Calculated properties

ordered YSe0.5S0.5 in P4/mmm, #123; PET-OMAD-S (machine-learned potential); mean linear thermal expansion coefficient at 300 K: 10.18 10⁻⁶/K; mean Grüneisen parameter at 300 K: 1.621; heat capacity at constant pressure at 300 K: 47.50 J/(mol K); entropy at 298.15 K: 65.92 J/(mol K)
ordered Mg0.25Zn0.75S in P-43m, #215; PET-OMAD-S (machine-learned potential); mean linear thermal expansion coefficient at 300 K: 5.896 10⁻⁶/K; mean Grüneisen parameter at 300 K: 0.671; heat capacity at constant pressure at 300 K: 44.90 J/(mol K); entropy at 298.15 K: 57.54 J/(mol K)
zircon-type LuAsO4; DFT (PBEsol); mean linear thermal expansion coefficient at 300 K: 3.831 10⁻⁶/K; mean Grüneisen parameter at 300 K: 0.671; heat capacity at constant pressure at 300 K: 111.90 J/(mol K); entropy at 298.15 K: 120.66 J/(mol K)
rock salt HfC in Fm-3m, #225, external pressure of 12 GPa; PET-OMAD-S (machine-learned potential); mean linear thermal expansion coefficient at 300 K: 4.882 10⁻⁶/K; mean Grüneisen parameter at 300 K: 1.532; heat capacity at constant pressure at 300 K: 37.42 J/(mol K); entropy at 298.15 K: 39.04 J/(mol K); vs observed: HfC (B1, Fm-3m) at ambient pressure: heat capacity = 37.4 J/(mol K); HfC (Fm-3m) at ambient pressure: standard entropy = 9.85 cal/(mol K) (298 K); HfC (fcc, Fm-3m) at ambient pressure: linear thermal expansion coefficient = 6.59 10⁻⁶/K
zinc-blende InP in F-43m, at 2 GPa; DFT (LDA); mean linear thermal expansion coefficient at 300 K: 2.885 10⁻⁶/K; mean Grüneisen parameter at 300 K: 0.451; heat capacity at constant pressure at 300 K: 44.78 J/(mol K); entropy at 298.15 K: 63.12 J/(mol K); vs observed: InP (F-43m) at ambient pressure: linear thermal expansion coefficient = 4.75 10⁻⁶/K (288 to 923 K), Grüneisen parameter = 0.6 (high-temperature value, thermal expansion), heat capacity = 47.28 J/(mol K), standard entropy = 14.28 cal/(mol K) (298 K)
LiI in Fm-3m; PET-OMAD-S (machine-learned potential); mean linear thermal expansion coefficient at 300 K: 36.38 10⁻⁶/K; mean Grüneisen parameter at 300 K: 1.540; heat capacity at constant pressure at 300 K: 50.18 J/(mol K); entropy at 298.15 K: 83.52 J/(mol K); vs observed: linear thermal expansion coefficient = 58 10⁻⁶/K (NaCl type), Grüneisen parameter = 2.22 (298.15 K, thermodynamic), heat capacity = 50.197 J/(mol K) (298.15 K, from polynomial fit to data), standard entropy = 86.8 J/(mol K) (298.15 K, evaluated compilation)
GaSb; DFT (PBEsol); mean linear thermal expansion coefficient at 300 K: 6.458 10⁻⁶/K; mean Grüneisen parameter at 300 K: 0.728; heat capacity at constant pressure at 300 K: 47.80 J/(mol K); entropy at 298.15 K: 77.32 J/(mol K); vs observed: linear thermal expansion coefficient = 6.9 10⁻⁶/K (zincblende, 300 K), Grüneisen parameter = 0.75 (high-temperature value, thermal expansion), heat capacity = 48.5 J/(mol K) (298.15 K, evaluated compilation), standard entropy = 76.1 J/(mol K) (298 K)
InTe in Fm-3m, #225, external pressure of 6 GPa; DFT (PBEsol); mean linear thermal expansion coefficient at 300 K: 11.23 10⁻⁶/K; mean Grüneisen parameter at 300 K: 1.678; heat capacity at constant pressure at 300 K: 50.24 J/(mol K); entropy at 298.15 K: 91.22 J/(mol K); vs observed: InTe (I4/mcm) at ambient pressure: heat capacity = 50.68 J/(mol K) (298.15 K, adiabatic calorimetry), standard entropy = 105.7 J/(mol K) (298 K)
InAs, external pressure of 1.5 GPa; DFT (PBEsol); mean linear thermal expansion coefficient at 300 K: 3.491 10⁻⁶/K; mean Grüneisen parameter at 300 K: 0.463; heat capacity at constant pressure at 300 K: 47.46 J/(mol K); entropy at 298.15 K: 77.80 J/(mol K); vs observed: InAs (F-43m) at ambient pressure: Grüneisen parameter = 0.57 (high-temperature value, thermal expansion), heat capacity = 47.8 J/(mol K) (single crystal, 298 K), standard entropy = 75.7 J/(mol K) (single crystal, 298 K); InAs (zincblende, F-43m) at ambient pressure: linear thermal expansion coefficient = 5.19 10⁻⁶/K
wurtzite AlP; DFT (PBEsol); mean linear thermal expansion coefficient at 300 K: 2.602 10⁻⁶/K; mean Grüneisen parameter at 300 K: 0.405; heat capacity at constant pressure at 300 K: 41.36 J/(mol K); entropy at 298.15 K: 42.96 J/(mol K); vs observed: AlP (F-43m): heat capacity = 42.2 J/(mol K) (300 K); AlP (zinc blende, F-43m): linear thermal expansion coefficient = 4.5 10⁻⁶/K; AlP (zincblende, F-43m): standard entropy = 47.3 J/(mol K) (298.15 K)
LiH in Fm-3m, #225; DFT (PBEsol) (remark: doubtful); mean linear thermal expansion coefficient at 300 K: 27.13 10⁻⁶/K; mean Grüneisen parameter at 300 K: 1.087; heat capacity at constant pressure at 300 K: 27.36 J/(mol K); entropy at 298.15 K: 18.026 J/(mol K); vs observed: linear thermal expansion coefficient = 52.4 10⁻⁶/K (polycrystal, 300 to 755 K, mean, pressed rods, dilatometry), heat capacity = 28.1 J/(mol K) (300 K), standard entropy = 20 J/(mol K) (cubic)
LuTi3H8 in Pm-3m, #221; DFT (PBEsol); mean linear thermal expansion coefficient at 300 K: 5.441 10⁻⁶/K; mean Grüneisen parameter at 300 K: 1.038; heat capacity at constant pressure at 300 K: 117.38 J/(mol K); entropy at 298.15 K: 126.2 J/(mol K)